Simulation summary

We ran r²SCAN+rVV10 on K2HgSnTe2Se2 (Fmm2) and found that its 3p orbital population per K atom (occupied states) is 6.0, its centre of gravity of the occupied K 3p states with respect to the top of the valence band is -13.65 eV, its 5d orbital population per Hg atom (occupied states) is 10, its centre of gravity of the occupied Hg 5d states with respect to the top of the valence band is -6.27 eV, its 5s orbital population per Sn atom (occupied states) is 1.3 and its centre of gravity of the occupied Sn 5s states with respect to the top of the valence band is -7.58 eV. When an orthorhombic SrV₂O₆(001) slab (Pnma, no. 62) is calculated with DFT (r2SCAN), the surface ionization potential (IP) is 7.15 eV. When monoclinic Sr₂ZnSbO₆ (P2₁/c, no. 14) is calculated with DFT (r2SCAN), the bulk resistivity times mean free path along the axis where the product is largest is 28.8 ×10⁻¹⁶ Ω m² and the degree of transport spin polarisation is -99 %. We ran r²SCAN+rVV10 on Rb2NbCl5F (I4mm) and found that its 2p orbital population per F atom (occupied states) is 5.5 and its centre of gravity of the occupied F 2p states with respect to the top of the valence band is -6.25 eV. When Cu at infinite dilution in Heusler YPd₂Sn is calculated with DFT (r2SCAN) (remark: it replaces Y; with a chemical potential of -1.8 eV for the replaced atom), the enthalpy of dissolution of the solute from its elemental form is 0.39 eV. When holes in clinoenstatite (MgSiO3) (P21/c) is calculated with HSE06+SOC (remark: The holes are so heavy that they may hop rather than move in bands, which the calculation assumes), the Seebeck coefficient at 900 K and a carrier concentration of 1e+18 cm⁻³ is 802 μV K⁻¹, the Seebeck coefficient at 900 K and a carrier concentration of 1e+19 cm⁻³ is 604 μV K⁻¹, the Seebeck coefficient at 900 K and a carrier concentration of 1e+20 cm⁻³ is 406 μV K⁻¹ and the Seebeck coefficient at 900 K and a carrier concentration of 1e+21 cm⁻³ is 207 μV K⁻¹. When tetragonal Sr₂Zn₇Si (P4̄m2, no. 115) is calculated with DFT (r2SCAN), the strontium electric field gradient (V_zz) is 1.96 ×10²¹ V/m², the η_Q(Sr) is 1, the modulus of the strontium nuclear quadrupole coupling e²Qq/h is 14.4 MHz, the highest ν_NQR(Sr) is 2.20 MHz, the silicon electric field gradient (V_zz) is -2.58 ×10²¹ V/m² and the η_Q(Si) is 0.00. When unstrained Ga2S3 (Cc) is measured, the volume is 21.34 Å³/atom (294 K, diffraction). We ran DFT-PBEsol on Ga2S3 (I41md) (+1% uniaxial strain along [001]) and found that its atomic volume is 24.5 Å3/atom. When Ti2Co3 (I4/mmm) is calculated with DFT (r2SCAN), the NN Co–Co separation is 2.52 Å and the shortest Ti–Co bond length is 2.55 Å. We ran r²SCAN+rVV10 on FrTl2Cl3 (I4/mmm) and found that its effective mass of electrons is 0.59 m0. When Tl6I3ClF2 (C2/m) is calculated with r²SCAN+rVV10, the convex hull distance ΔE_hull is 66 meV/atom, the cohesive energy is 2.93 eV atom⁻¹, the density is 7.36 g/cc and the spin-orbit-corrected formation energy per atom is -1.044 eV atom⁻¹. When tetragonal NbRh₅In₄ (P4/mmm, no. 123) is calculated with DFT (r2SCAN), the niobium electric field gradient (V_zz) is 2.78 ×10²¹ V/m², the η_Q(Nb) is 0.00, the modulus of the niobium nuclear quadrupole coupling e²Qq/h is 21.5 MHz and the highest ν_NQR(Nb) is 3.58 MHz.